| Formula | Space group | Case | measured | Method | Remark | Result |
|---|---|---|---|---|---|---|
| La-Au-Zn compound LaAuZn2 | No. 216 | - | - | r2SCAN | - | interband imaginary permittivity ε″ at 0.5 eV 64; interband imaginary permittivity ε″ at 0.75 eV 69; interband imaginary permittivity ε″ at 1 eV 62; interband imaginary permittivity ε″ at 1.25 eV 47; interband imaginary permittivity ε″ at 1.5 eV 34; interband imaginary permittivity ε″ at 2 eV 11 |
| hafnium rhenium telluride Hf13Re2Te10 | No. 79 | far pair | - | rVV10 | doubtful | defect pairing energy (negative when pairing is favourable) 1.139 eV |
| In(101) on GaN(10−10) (wurtzite structure) | - | - | - | r²SCAN+rVV10 | - | interfacial distance 2.29 angstrom |
| barium lanthanum manganese oxide BaLa3Mn4O12 | No. 25 | - | - | r²SCAN+U | - | ⟨q_Bader⟩(Ba) 1.56 e; ⟨q_Bader⟩(La) 2.17 e; ⟨q_Bader⟩(Mn) 1.84 e; ⟨q_Bader⟩(O) -1.29 e |
| Cd2Zn2Te3Se | C2 | (11-1) surface, ending in CdTe over ZnTe, from the bulk band edges | - | HSE06 | - | valence band maximum below the vacuum level 5.79 eV |
| sodium calcium orthophosphate | No. 63 | - | NaCaPO4 (beta, orthorhombic low-temperature phase, Pna21): formation enthalpy = -2018 kJ/mol (powder, 298.15 K, acid-solution calorimetry in 5 N HCl) | r2SCAN | - | formation energy from the elements -2.86 eV atom⁻¹ |
| sodium silver fluoride Na2AgF6 | No. 14 | - | - | r2SCAN | - | rigidity modulus 12.4 GPa; modulus of elasticity 30.8 GPa; negative ratio of transverse to axial strain 0.25; crystallographic density D_x 3.51 g/cm3; bulk modulus B 19.9 GPa; A^U 0.54 |
| C13H23BN2 | No. 4 | - | - | r²SCAN+rVV10 | - | elastic tensor component C46 -0.7 GPa |